Simulation summary

Ga2Al3PSb4 (space group R3m) was studied in DFT (PBEsol) (remark: without LO-TO splitting), where its highest zone-center phonon equals 412 cm⁻¹.
Within DFT (PBEsol), LaSc2In3 (space group P4/mmm) (fixed LaY2In3 cell) (remark: without LO-TO splitting) is found to have a highest zone-center phonon of 164 cm⁻¹.
Tm2Te4O11 (space group C2/c) was studied in r2SCANh (remark: without LO-TO splitting), where its highest zone-center phonon equals 812 cm⁻¹.
Within HSE06 hybrid DFT, CaCu6Si2 (space group P4/mmm) (remark: without LO-TO splitting) is found to have a highest zone-center phonon of 390 cm⁻¹.
Sc3N2 (space group R-3m) was studied in DFT (PBEsol) (remark: without LO-TO splitting), where its highest zone-center phonon equals 529 cm⁻¹.
Within r2SCAN meta-GGA, MoZn6 (space group Fm-3m) (remark: without LO-TO splitting) is found to have a highest zone-center phonon of 252 cm⁻¹.
Within r2SCAN meta-GGA, CaBi2HfO6 (space group R3) (remark: without LO-TO splitting) is found to have a highest zone-center phonon of 658 cm⁻¹.
Nb4CuIn (space group I422) was studied in DFT (PBEsol) (remark: without LO-TO splitting), where its highest zone-center phonon equals 285 cm⁻¹.
Within HSE06 hybrid DFT, HfTiMoAu (space group P4mm) (remark: without LO-TO splitting) is found to have a highest zone-center phonon of 289 cm⁻¹.
Within r2SCAN meta-GGA, LiCl·H2O (space group Cmcm) (remark: without LO-TO splitting) is found to have a highest zone-center phonon of 3520 cm⁻¹.
Y10RhAl3 (space group P6_3/mmc) was studied in r2SCAN meta-GGA (remark: without LO-TO splitting), where its highest zone-center phonon equals 244 cm⁻¹.
Within DFT (PBEsol), Ni3CuAl2 (space group P4/mmm) (remark: without LO-TO splitting) is found to have a highest zone-center phonon of 360 cm⁻¹.
Within r2SCAN meta-GGA, Ba3MgPtO6 (space group R-3c) (remark: without LO-TO splitting) is found to have a highest zone-center phonon of 601 cm⁻¹.
Within rVV10, rhombohedral elemental sulfur (space group R-3) (at a pressure of 2 GPa) (remark: without LO-TO splitting) is found to have a highest zone-center phonon of 429 cm⁻¹. As measured, S (R-3) at ambient pressure has a highest zone-centre phonon of 471 cm⁻¹ (183 K, Raman).
FeRh2Pt3 (space group P3m1) was studied in MACE-MPA-0 (machine-learned potential) (remark: without LO-TO splitting), where its highest zone-center phonon equals 263 cm⁻¹.
Within rev-vdW-DF2, 3R-MoS2 (space group R3m) (-1.5% uniaxial strain along [11-20]) (remark: without LO-TO splitting) is found to have a highest zone-center phonon of 459 cm⁻¹. When unstrained MoS2 (P63/mmc) is measured, the highest zone-centre phonon is 470 cm⁻¹ (300 K, infrared reflectivity).
Mg2YCu2 (space group I4/mmm) was studied in SevenNet-0 (machine-learned potential) (remark: without LO-TO splitting), where its highest zone-center phonon equals 279 cm⁻¹.
Within DFT (PBEsol), WC-type tantalum(IV) carbide (sheared by +3.38% between the [11-20] and [1-100] axes) (remark: without LO-TO splitting) is found to have a highest zone-center phonon of 523 cm⁻¹.
Within DFT (PBEsol), Y2SnSe (space group R-3m) (remark: without LO-TO splitting) is found to have a highest zone-center phonon of 195 cm⁻¹.
Within r2SCAN meta-GGA, Lu3Ni2O6 (space group I4/mmm) (remark: without LO-TO splitting) is found to have a highest zone-center phonon of 659 cm⁻¹.
Within MACE-MPA-0 (machine-learned potential), Nb17O47 (space group P2/m) (remark: without LO-TO splitting) is found to have a highest zone-center phonon of 839 cm⁻¹.
Within DFT (PBEsol), MoNiGe (space group Pnma) (remark: without LO-TO splitting) is found to have a highest zone-center phonon of 308 cm⁻¹.
InAl2BSb4 (space group P3m1) was studied in MACE-MPA-0 (machine-learned potential) (remark: without LO-TO splitting), where its highest zone-center phonon equals 441 cm⁻¹.
zinc-blende copper monobromide was studied in r2SCAN meta-GGA (remark: without LO-TO splitting), where its highest zone-center phonon equals 132 cm⁻¹. In experiments on CuBr (F-43m), the highest zone-centre phonon is 135 cm⁻¹ (77 K, inelastic neutron scattering).